Calculated properties

With r²SCAN+U, we obtain for YFeW2O8 [No. 2] (remark: the magnetic order is undecided) a largest atomic magnetic moment of 3.40 μ_B, a saturation magnetization of 0.25 T and a magnetic energy difference ΔE = E_other − EFM (lowest-energy other order) of -1 meV per magnetic atom.
With r²SCAN, we obtain for MnFeSi2 [P21] a largest atomic magnetic moment of 2.11 μ_B.
With r²SCAN+U+rVV10, we obtain for LiCaMgFeO4 [P21/m] a largest atomic magnetic moment of 3.81 μ_B, a saturation magnetization of 0.00 T and a magnetic energy difference ΔE = E_other − EFM (lowest-energy other order) of -85 meV per magnetic atom.
Calculations on U4Os7Si6 [No. 229] with r²SCAN yield a largest atomic magnetic moment of 1.86 μ_B, a saturation magnetization of 0.00 T, a spin polarization ratio at the Fermi energy (absolute value) of 0.00 % and a magnetic energy difference ΔE = E_other − EFM (lowest-energy other order) of -62 meV per magnetic atom.
Calculations on Li2GdScNb20O32 [No. 1] with r²SCAN (remark: the magnetic order is undecided) yield a largest atomic magnetic moment of 6.83 μ_B, a saturation magnetization of 0.11 T and a magnetic energy difference ΔE = E_other − EFM (lowest-energy other order) of 0.0 meV per magnetic atom.
With r²SCAN, we obtain for MnSi [No. 123] a largest atomic magnetic moment of 2.54 μ_B, a saturation magnetization of 0.00 T, a spin polarization ratio at the Fermi energy (absolute value) of 0.00 % and a magnetic energy difference ΔE = E_other − EFM (lowest-energy other order) of -78.4 meV per magnetic atom. Measurements on MnSi (B20, P213) find an ordered moment of 0.4 μB (for Mn, approximate, low-temperature helical phase). Measurements on MnSi (P213) find a saturation magnetisation of 0.188 T (field-induced saturation, low temperature).
Calculations on XA-type Fe2CoSi with r²SCAN yield a largest atomic magnetic moment of 2.81 μ_B, a saturation magnetization of 1.42 T, a spin polarization ratio at the Fermi energy (absolute value) of 13 % and a magnetic energy difference ΔE = E_other − EFM (lowest-energy other order) of 126 meV per magnetic atom. Experiment gives it a saturation moment per atom of 1.248 μB (inverse Heusler Xa (Hg2CuTi type)).
With r²SCAN, we obtain for Ni7Be [No. 225] a largest atomic magnetic moment of 0.78 μ_B, a saturation magnetization of 0.60 T, a spin polarization ratio at the Fermi energy (absolute value) of 63 % and a magnetic energy difference ΔE = E_other − EFM (lowest-energy other order) of 66 meV per magnetic atom.